Simulation summary

Q: What does PET-OMat-S (machine-learned potential) give for PtSi (P4/nmm)?
A: The V/N is 14.9 A^3/atom.
Experimentally, PtSi (Pnma) has a volume of 14.95 Å³/atom (diffraction).

Q: What does DFT (r2SCAN) give for GeNa₄O₄ (P1̄, No. 2)?
A: The V/N is 13.4 A^3/atom.

Q: What does DFT (r2SCAN) give for AcCuN₄Zr₂ (Cmcm, No. 63)?
A: The V/N is 13.3 A^3/atom.

Task: estimate the DFT (r2SCAN) result for Ag₄O₄STe (P2₁3, No. 198).
Answer: V/N 16.7 A^3/atom

Q: What does DFT (r2SCAN) give for Ca3Rh4P4 (I-43m)?
A: The V/N is 17.9 A^3/atom.

Q: What does SOGGA give for AlC₂InV₄ (P6̄m2, No. 187)?
A: The V/N is 12.3 A^3/atom.

Q: What does optPBE-vdW give for Cu₂PbTe₃ (Imm2, No. 44)?
A: The V/N is 31.2 A^3/atom.

Task: estimate the DFT (PBEsol) result for AsNbSc (P4/nmm, No. 129).
Answer: V/N 18.0 A^3/atom

Task: estimate the r2SCAN+U result for CaMoO₆Sc₂ (P1, No. 1).
Answer: V/N 12.3 A^3/atom

Q: What does DFT (r2SCAN) give for PtSr₂Zn (Amm2, No. 38)?
A: The V/N is 28.6 A^3/atom.

Q: What does DFT (r2SCAN) give for C₂CuGaMn₄ (P6̄m2, No. 187)?
A: The V/N is 11.2 A^3/atom.

Task: estimate the DFT (r2SCAN) result for CdMg₂O₄Zn (I4̄2m, No. 121) (+0.8% biaxial strain in the (001) plane).
Answer: V/N 12.8 A^3/atom

Q: What does DFT (r2SCAN) give for GeKO₅Pa (C2/c, No. 15)?
A: The V/N is 16.3 A^3/atom.

Q: What does DFT (r2SCAN) give for MgCu6Si2 (P4/mmm)?
A: The V/N is 13.4 A^3/atom.

Task: estimate the DFT (r2SCAN) result for Ca2Rh5Ga2Ge (P4/mbm).
Answer: V/N 16.3 A^3/atom

Q: What does PET-OMat-S (machine-learned potential) give for S₂ScSr (Imma, No. 74) (P-1 order)?
A: The V/N is 22.3 A^3/atom.

Q: What does r2SCAN+rVV10 give for C₆H₁₀NNaO₉S (P1̄, No. 2)?
A: The V/N is 9.2 A^3/atom.
Experiment gives it a volume of 9.87 Å³/atom (296 K, diffraction).

Task: estimate the hybrid DFT (HSE06) result for AsMgPSi (I2₁2₁2₁, No. 24).
Answer: V/N 22.1 A^3/atom

Task: estimate the OFR2 result for CuPt₃ (P4/mmm, No. 123).
Answer: V/N 14.2 A^3/atom

Q: What does PET-OMat-S (machine-learned potential) give for Ni₂PbY (P6₃/mmc, No. 194)?
A: The V/N is 18.4 A^3/atom.

Task: estimate the DFT (r2SCAN) result for Ba₂Br₅ (Ibam, No. 72).
Answer: V/N 33.2 A^3/atom

Task: estimate the DFT (PBEsol) result for lonsdaleite (C) (P6₃/mmc, No. 194).
Answer: V/N 5.6 A^3/atom
When C (P63/mmc) is measured, the volume is 5.66 Å³/atom (diffraction).

Q: What does DFT (PBEsol) give for AgCuF6 (P312)?
A: The V/N is 12.0 A^3/atom.

Q: What does DFT (PBEsol) give for Cd₃Hg₂STe₄ (Imm2, No. 44)?
A: The V/N is 32.2 A^3/atom.

Q: What does SCAN give for B1 CTi?
A: The V/N is 10.1 A^3/atom.
Measurements on CTi (Fm-3m) find a volume of 10.13 Å³/atom (diffraction).

Q: What does PET-OMat-S (machine-learned potential) give for CuGeYb (P6₃/mmc, No. 194) (remark: doubtful: it relaxed to a cell whose proportions differ from the given one's by over 8%)?
A: The V/N is 18.3 A^3/atom.
Experimentally, CuGeYb (P63mc) has a volume of 18.04 Å³/atom (diffraction).

Task: estimate the LAK result for AlIr₂SiSr₂ (P4mm, No. 99).
Answer: V/N 23.9 A^3/atom

Q: What does PET-OMat-S (machine-learned potential) give for MnNi2 (C2/m) (+2.25% uniaxial strain along [010])?
A: The V/N is 10.8 A^3/atom.

Q: What does hybrid DFT (HSE06) give for Ba2CuNiGe6 (Amm2) (at 2 GPa)?
A: The V/N is 20.2 A^3/atom.

Q: What does MEAM (force field) give for L12 FePd₃ (Pm3̄m, No. 221) (+4.5% biaxial strain in the (110) plane)?
A: The V/N is 15.0 A^3/atom.

Task: estimate the r2SCAN+U result for CoKO₂ (P4/nmm, No. 129).
Answer: V/N 14.3 A^3/atom
As measured, it has a volume of 14.36 Å³/atom (diffraction).

Q: What does DFT (r2SCAN) give for Ag₂CaMgSb₂ (Pm, No. 6)?
A: The V/N is 24.6 A^3/atom.